First-principles data

Ti6Ni7Ga16 [Fm-3m]
functional: r2SCAN
elastic stiffness constant C11: 216 GPa
elastic stiffness constant C12: 97.1 GPa
elastic stiffness constant C44: 95.5 GPa

Pu2O2S [P63/mmc]
functional: r2SCAN
average volume per atom: 17.9 Å3/atom
expt.: Pu2O2S (P-3m1): volume 18.13 Å³/atom (diffraction)

In3GeO6 [Cmc2_1], electrons
functional: r2SCAN+SOC
remark: The undoped crystal's own electrons and holes change the coefficient by 10 μV/K or more up to 10²¹ per cm³ at 300 K, up to 10²¹ at 600 K and up to 10²¹ at 900 K, and the second set's often at heavier doping and lower temperature too. Those values, of which some even have their sign reversed, hang on the overlap, and on giving electrons and holes the same relaxation time. r2SCAN can close a real gap. HSE06 gives these bands no gap
thermopower at 300 K for a doping level of 1e+18 cm⁻³: 0 μV K⁻¹
thermopower at 300 K for a doping level of 1e+19 cm⁻³: 0 μV K⁻¹
thermopower at 300 K for a doping level of 1e+20 cm⁻³: 0 μV K⁻¹
thermopower at 300 K for a doping level of 1e+21 cm⁻³: 1 μV K⁻¹

AlAuI4 [I-4]
functional: N12
harmonic mean of the directional hole effective masses: 1.420 m_e
modulus of rigidity (Hill average): 3.19 GPa
Hill Young's modulus EH: 7.02 GPa
C11: 6.06 GPa
C12: -1.19 GPa

Sr2CaP4 [Fdd2]
functional: r2SCAN and r2SCAN+rVV10
remark: signs depend on the cell's orientation
electro-optic coefficient r51: 1.72 pm/V
electro-optic coefficient r13: 1.21 pm/V
electro-optic coefficient r23: -0.97 pm/V
electro-optic coefficient r42: 0.92 pm/V
electro-optic coefficient r33: 0.60 pm/V

C26H10F8 [P-1]
functional: r2SCAN+rVV10
theoretical lowest direct bandgap: 2.64 eV

iridium (Ir)
functional: r2SCAN
N(EF): 0.87 per eV per atom

Ga3Au4MgLa2 [P-4m2]
functional: r2SCAN
unscreened plasma frequency: 4.16 eV
r.m.s. Fermi speed: 5.12 ×10⁵ m/s
ρ·λ: 15.4 ×10⁻¹⁶ Ω m²
ħω_p,min: 3.23 eV
max. plasma freq.: 4.56 eV
resistivity–mean free path product along the best axis: 12.6 ×10⁻¹⁶ Ω m²